Simulation summary

| crystal | space group | experiment | functional | result |
|---|---|---|---|---|
| Ir1 Pt5 Zr2 | Pbam | - | r2SCAN meta-GGA | energy above the convex hull 10 meV atom⁻¹; cohesive energy per atom 6.92 eV/atom; total density of states (TDOS) at EF 0.40 per eV per atom; bare linear specific-heat coefficient γb 7.60 mJ/(mol K²); ρ_calc 17.4 g/cc; ΔHf (incl. SOC) -1.027 eV/atom |
| Ba2YSe3 | P-3m1 | - | r2SCAN+rVV10 | energy above the convex hull 29 meV atom⁻¹; cohesive energy per atom 5.06 eV/atom; total density of states (TDOS) at EF 0.27 per eV per atom; bare linear specific-heat coefficient γb 3.90 mJ/(mol K²); ρ_calc 5.39 g/cc |
| As4 Be1 Cd1 Si2 | I-4 | - | r2SCAN, harmonic, at constant volume | molar heat capacity at constant volume at 298 K (harmonic, r²SCAN) 174.4 J/(mol K) |
| Ge1 Mg1 Ni1 O4 | Imma | - | r2SCAN+U | constant-volume heat capacity at 50 K 8.4 J/(mol K); constant-volume heat capacity at 100 K 37.8 J/(mol K); constant-volume heat capacity at 200 K 94.5 J/(mol K); constant-volume heat capacity at 298 K 126.0 J/(mol K); constant-volume heat capacity at 600 K 159.6 J/(mol K); constant-volume heat capacity at 1000 K 168.7 J/(mol K) |
| Nb3Ru4Al | P4/mmm | - | r2SCAN meta-GGA | energy above the convex hull 87 meV atom⁻¹; cohesive energy per atom 6.45 eV/atom; total density of states (TDOS) at EF 0.51 per eV per atom; bare linear specific-heat coefficient γb 9.60 mJ/(mol K²); ρ_calc 9.67 g/cc |
| O2 Rb1 Tl1 | R-3m | - | r2SCAN meta-GGA | constant-volume heat capacity at 50 K 28.8 J/(mol K); constant-volume heat capacity at 100 K 54.0 J/(mol K); constant-volume heat capacity at 200 K 80.0 J/(mol K); constant-volume heat capacity at 298 K 89.6 J/(mol K); constant-volume heat capacity at 600 K 96.8 J/(mol K); constant-volume heat capacity at 1000 K 98.8 J/(mol K) |
| F7 Rb1 Sb2 | P21/c | - | r2SCAN+rVV10 | phonon contribution to the entropy (T = 50 K) 46 J/(mol K); phonon contribution to the entropy (T = 100 K) 116 J/(mol K); phonon contribution to the entropy (T = 200 K) 230 J/(mol K); phonon contribution to the entropy (T = 298 K) 313 J/(mol K); phonon contribution to the entropy (T = 600 K) 475 J/(mol K); phonon contribution to the entropy (T = 1000 K) 600 J/(mol K) |
| GaAlSb2 | R3m | - | r2SCAN+rVV10 | phonon contribution to the entropy (T = 50 K) 20.4 J/(mol K); phonon contribution to the entropy (T = 100 K) 52.8 J/(mol K); phonon contribution to the entropy (T = 200 K) 104.4 J/(mol K); phonon contribution to the entropy (T = 298 K) 140.4 J/(mol K); phonon contribution to the entropy (T = 600 K) 207.2 J/(mol K); phonon contribution to the entropy (T = 1000 K) 257.6 J/(mol K) |
| AuPb3 | I-42m | density 12.8 g/cm³ (tetragonal), formation enthalpy -6.41 kJ/mol (at 298 K, by solution calorimetry in liquid lead) | r2SCAN meta-GGA | energy above the convex hull 1 meV atom⁻¹; cohesive energy per atom 3.03 eV/atom; total density of states (TDOS) at EF 0.45 per eV per atom; bare linear specific-heat coefficient γb 4.20 mJ/(mol K²); ρ_calc 12.36 g/cc; ΔHf (incl. SOC) -0.045 eV/atom |
| Al2BSb3 | I-4m2 | - | r2SCAN meta-GGA | lowest ω_opt(Γ) (< 0 if imaginary) 62.92 1/cm; mean linear thermal expansivity at 300 K 5.331 ppm/K; mean Gruneisen parameter ⟨γ⟩ (300 K) 0.732; Cp at 300 K 131.88 J/(mol K); entropy at 298.15 K 175.14 J/(mol K) |
| N2 Sc3 | R-3m | - | r2SCAN, harmonic | ω_upper/ω_lower of the lowest phonon gap (r2SCAN, 1 if none) 1.07; DFT-r2SCAN zero point energy 62.9 meV atom⁻¹; r2SCAN vibrational entropy at 298 K 88.0 J/(mol K) |
| Cu4Zn5Al | C2/m | - | r2SCAN meta-GGA | energy above the convex hull 70 meV atom⁻¹; cohesive energy per atom 2.73 eV/atom; total density of states (TDOS) at EF 0.26 per eV per atom; bare linear specific-heat coefficient γb 6.2 mJ/(mol K²); ρ_calc 7.38 g/cc |